Simulation summary

[DFT-PBEsol] MoWP2O8F2 [P-1] (remark: doubtful): net magnetization = 0.07 Bohr magnetons per atom
[DFT-r2SCAN] Ca3Ge3Ni [#12]: net magnetization = 0.00 Bohr magnetons per atom
[DFT-r2SCAN] Ge7InZr4 [#119]: net magnetization = 0.00 Bohr magnetons per atom
[RPBE] EuGe3Ir [#107] (remark: in its own antiferromagnetic order): net magnetization = 0.00 Bohr magnetons per atom; vs lab value: saturation moment per atom 1.4 μB (single crystal, in a saturating field, high-field magnetization)
[r2SCAN+rVV10] UI3Cl [C2/m]: net magnetization = 0.40 Bohr magnetons per atom
[DFT-r2SCAN] AsGaO6Yb2 [#12]: net magnetization = 0.00 Bohr magnetons per atom
[optB88-vdW] Co3Ni2 [#123]: net magnetization = 1.24 Bohr magnetons per atom; vs lab value: Co0.6Ni0.4 (alloy, Fm-3m): saturation moment per atom 1.33 μB
[DFT-r2SCAN] Al2NiPt9 [#123]: net magnetization = 0.16 Bohr magnetons per atom
[DFT-r2SCAN] Ca2LaSr [#166]: net magnetization = 0.00 Bohr magnetons per atom
[DFT-r2SCAN] ordered Ta0.25Nb0.75 [#225]: net magnetization = 0.00 Bohr magnetons per atom
[r2SCAN+rVV10] β-strontium cyanamide [#166]: net magnetization = 0.00 Bohr magnetons per atom
[DFT-r2SCAN] CuRu2Sn [#194]: net magnetization = 0.00 Bohr magnetons per atom
[r2SCAN+rVV10] Te6Ti5 [#164] (remark: the magnetic order is undecided): net magnetization = 0.01 Bohr magnetons per atom
[DFT-r2SCAN] Y3Fe4Si4 [I-43m]: net magnetization = 0.00 Bohr magnetons per atom
[DFT-r2SCAN] BaFe2B2 [I4/mmm] (remark: the magnetic order is undecided): net magnetization = 0.00 Bohr magnetons per atom
[DFT-HSE06] CoFe5Ni4, thin (110)-oriented layer, about 8 Å thick ({310} on the underlying tetragonal axes): net magnetization = 2.07 Bohr magnetons per atom
[r2SCAN+rVV10] lithium iodide (LiI) [#186]: net magnetization = 0.00 Bohr magnetons per atom
[r2SCANh] CaHgO6Ti2 [#63]: net magnetization = 0.00 Bohr magnetons per atom
[DFT-r2SCAN] In3Ni5 [#65]: net magnetization = 0.03 Bohr magnetons per atom
[r2SCAN+U] Cl6LiMnNa [#149]: net magnetization = 0.33 Bohr magnetons per atom
[DFT-r2SCAN] GaGeTi [#63]: net magnetization = 0.00 Bohr magnetons per atom
[r2SCAN+U] ClFe3Na2O14P4Rb [#15]: net magnetization = 0.00 Bohr magnetons per atom
[r2SCAN+U+rVV10] CuI4Ni [#5]: net magnetization = 0.00 Bohr magnetons per atom
[r2SCAN+rVV10] Au3LaNi2Sb4 [#7]: net magnetization = 0.00 Bohr magnetons per atom